orthorhombic vanadium nickel beryllium silicide (V2NiBe2Si) [No. 63] | r²SCAN | volume: 10.7 A^3/atom
orthorhombic zirconium germanate [No. 65] | PBEsol | volume: 11.1 A^3/atom; vs experimental value: ZrGeO4 (I41/a): volume 10.41 Å³/atom (diffraction)
tetragonal calcium iridium gallium silicide (Ca2Ir2GaSi) [No. 99] | PET-MAD-S 1.6 (machine-learned potential) | volume: 20.6 A^3/atom
perovskite thallium manganese fluoride | MACE-MPA-0 (machine-learned potential) | volume: 16.2 A^3/atom
tetragonal barium nickel silicide (BaNi4Si4) [No. 87] | r²SCAN | volume: 15.2 A^3/atom
rhombohedral thallium lead fluoride (TlPbF3) [No. 161] | r²SCAN | volume: 19.8 A^3/atom
CuAgIn4 [I4/mcm] | r²SCAN | volume: 21.2 A^3/atom
Hf3Ga5 [Pmmm] | r²SCAN | volume: 17.5 A^3/atom
cubic Lu-Ir-Ga compound Lu6Ir7Ga16 [No. 225] | r²SCAN | volume: 16.8 A^3/atom
monoclinic digallium triselenide | PET-MAD-S 1.6 (machine-learned potential) | volume: 25.2 A^3/atom; vs experimental value: volume 24.56 Å³/atom (diffraction)
Na2HPS4 [Cm] | HSE06 | volume: 23.6 A^3/atom
monoclinic Cu2CdSnSTe3 [No. 8], at 0.5 GPa | r²SCAN | volume: 27.5 A^3/atom